When YbPdH3 (space group Pm-3m) is calculated with r²SCAN, the ΔE$_{hull}$ is 12 meV/atom, the atomisation energy per atom is 3.19 eV atom⁻¹, the DOS at the Fermi level is 0.26 per eV per atom, the bare linear specific-heat coefficient γ$_{b}$ is 3.10 mJ/(mol K²), the density is 9.32 g/cm^3 and the energy of formation including the spin-orbit interaction is -0.558 eV atom⁻¹.
When BO$_{3}$SbSr$_{3}$ (space group P6$_{3}$/mmc) is calculated with r²SCAN, the isochoric molar heat capacity at 50 K is 49.6 J/(mol K), the isochoric molar heat capacity at 100 K is 101.6 J/(mol K), the isochoric molar heat capacity at 200 K is 140.0 J/(mol K), the isochoric molar heat capacity at 298 K is 157.6 J/(mol K), the isochoric molar heat capacity at 600 K is 182.4 J/(mol K) and the isochoric molar heat capacity at 1000 K is 192.0 J/(mol K).
When glassy Ti$_{0.63}$Al$_{0.2}$La$_{0.17}$O$_{1.815}$ is calculated with r2SCAN+rVV10 (remark: a learned potential made the glass), the phonon entropy at room temperature is 2.12 k_B per atom and the zero-point energy (ZPE) is 74.4 meV/atom.
When Ni$_{3}$SiY$_{2}$ (space group R-3m) is calculated with r²SCAN, the ΔE$_{hull}$ is 64 meV/atom, the atomisation energy per atom is 5.02 eV atom⁻¹, the DOS at the Fermi level is 0.55 per eV per atom, the bare linear specific-heat coefficient γ$_{b}$ is 7.80 mJ/(mol K²) and the density is 6.84 g/cm^3.
When IrNi$_{5}$ (space group P-62m) ((0001)-plane biaxial strain: +1.5%, cell clamped out of plane) is calculated with PBEsol+DMFT, the electronic heat capacity coefficient is 56.406 mJ/(mol K²).
In the lab, As2Ga2Sr (monoclinic, P2/m) shows a density of 5.175 g/cm³ (200 K, X-ray density). When As$_{2}$Ga$_{2}$Sr (space group R-3m) is calculated with r2SCAN+rVV10, the ΔE$_{hull}$ is 12 meV/atom, the atomisation energy per atom is 3.60 eV atom⁻¹, the DOS at the Fermi level is 0.001 per eV per atom, the bare linear specific-heat coefficient γ$_{b}$ is 0.015 mJ/(mol K²) and the density is 5.19 g/cm^3.
When amorphous As37Te40Se23 is calculated with r2SCAN+rVV10 (remark: a learned potential made the glass), the phonon entropy at room temperature is 5.48 k_B per atom and the zero-point energy (ZPE) is 22.2 meV/atom.
Experiment gives MnGe (P213) at ambient pressure a Sommerfeld coefficient of 16 mJ/(mol K²). We ran PBEsol+DMFT on B20 manganese monogermanide (MnGe) (pressure: 10 GPa) and found that its electronic heat capacity coefficient is 18.730 mJ/(mol K²).